Simulation summary

## BaCuScTe3 in Cmcm
r2SCAN+rVV10 results
gap slope with pressure: -41.4 meV/GPa
calculated gap slope with log volume: 1.86 eV
calculated least direct gap slope with log volume: 1.01 eV
hydrostatic bulk modulus: 44.9 GPa

## Sr2PbO4-type manganese orthogermanate
r2SCAN+U results
gap slope with pressure: 13.2 meV/GPa
calculated gap slope with log volume: -2.41 eV
calculated least direct gap slope with log volume: -2.37 eV
log moment slope with log volume: 0.10
hydrostatic bulk modulus: 182 GPa
observed: Mn2GeO4 (olivine, Pnma): bulk modulus = 123 GPa (powder, 300 K, high-pressure synchrotron x-ray diffraction)

## LaBiCu2O2S2 in P4mm
r2SCAN meta-GGA results
gap slope with pressure: 62.0 meV/GPa
calculated gap slope with log volume: -5.37 eV
calculated least direct gap slope with log volume: -5.54 eV
hydrostatic bulk modulus: 86.6 GPa

## C4H9N4Sb in P-1
r2SCAN+rVV10 results
gap slope with pressure: -186 meV/GPa
calculated gap slope with log volume: 1.80 eV
calculated least direct gap slope with log volume: 1.61 eV
hydrostatic bulk modulus: 9.7 GPa

## bismuth selenobromide in Pnma
r2SCAN+rVV10 results
gap slope with pressure: -77.2 meV/GPa
calculated gap slope with log volume: 1.61 eV
calculated least direct gap slope with log volume: -0.14 eV
hydrostatic bulk modulus: 20.8 GPa

## Ba3SeO6 in R-3
r2SCAN meta-GGA results
gap slope with pressure: 56.3 meV/GPa
calculated gap slope with log volume: -5.99 eV
calculated least direct gap slope with log volume: -5.99 eV
hydrostatic bulk modulus: 106 GPa

## AuAsSe4 in P-1
r2SCAN+rVV10 results
gap slope with pressure: -159 meV/GPa
calculated gap slope with log volume: 1.98 eV
calculated least direct gap slope with log volume: 3.51 eV
hydrostatic bulk modulus: 12.4 GPa

## samarium oxymolybdate in C2/c
r2SCAN meta-GGA results
remark: 4f levels left out
gap slope with pressure: -27.7 meV/GPa
calculated gap slope with log volume: 3.26 eV
calculated least direct gap slope with log volume: 2.28 eV
hydrostatic bulk modulus: 118 GPa

## AgCuF6 in R-3
r2SCAN meta-GGA results
gap slope with pressure: 29.4 meV/GPa
calculated gap slope with log volume: -0.81 eV
calculated least direct gap slope with log volume: -0.28 eV
log moment slope with log volume: -0.61
hydrostatic bulk modulus: 27.7 GPa

## Dy2V2O7 in Fd-3m
r2SCAN+U results
remark: 4f levels left out; 4f moments left out
gap slope with pressure: -1.6 meV/GPa
calculated gap slope with log volume: 0.34 eV
calculated least direct gap slope with log volume: -0.19 eV
log moment slope with log volume: 0.50
hydrostatic bulk modulus: 216 GPa

## BiCuO(AsO4) in P-1
r2SCAN meta-GGA results
gap slope with pressure: -83.5 meV/GPa
calculated gap slope with log volume: 3.41 eV
calculated least direct gap slope with log volume: 3.86 eV
log moment slope with log volume: 0.00
hydrostatic bulk modulus: 40.8 GPa

## aluminum thiophosphate in P21/c
r2SCAN+rVV10 results
gap slope with pressure: -119 meV/GPa
calculated gap slope with log volume: 1.88 eV
calculated least direct gap slope with log volume: 1.81 eV
hydrostatic bulk modulus: 15.7 GPa

## zinc sulfide in P3m1
r2SCAN meta-GGA results
gap slope with pressure: 59.2 meV/GPa
calculated gap slope with log volume: -4.64 eV
calculated least direct gap slope with log volume: -4.64 eV
hydrostatic bulk modulus: 78.5 GPa
observed: ZnS (phase not stated): pressure slope of the gap = 63.5 meV/GPa (linear coefficient); ZnS (zincblende, F-43m): bulk modulus = 76 GPa

## Sc2TiO5 in Cmcm
r2SCAN meta-GGA results
gap slope with pressure: 9.6 meV/GPa
calculated gap slope with log volume: -1.69 eV
calculated least direct gap slope with log volume: -1.81 eV
hydrostatic bulk modulus: 176 GPa

## KInP in C2/m
r2SCAN+rVV10 results
gap slope with pressure: 68.8 meV/GPa
calculated gap slope with log volume: -2.21 eV
calculated least direct gap slope with log volume: -3.84 eV
hydrostatic bulk modulus: 32.1 GPa

## perovskite potassium copper fluoride in I4/mcm
r2SCAN meta-GGA results
gap slope with pressure: -64.0 meV/GPa
calculated gap slope with log volume: 3.85 eV
calculated least direct gap slope with log volume: 3.80 eV
log moment slope with log volume: 0.09
hydrostatic bulk modulus: 60.1 GPa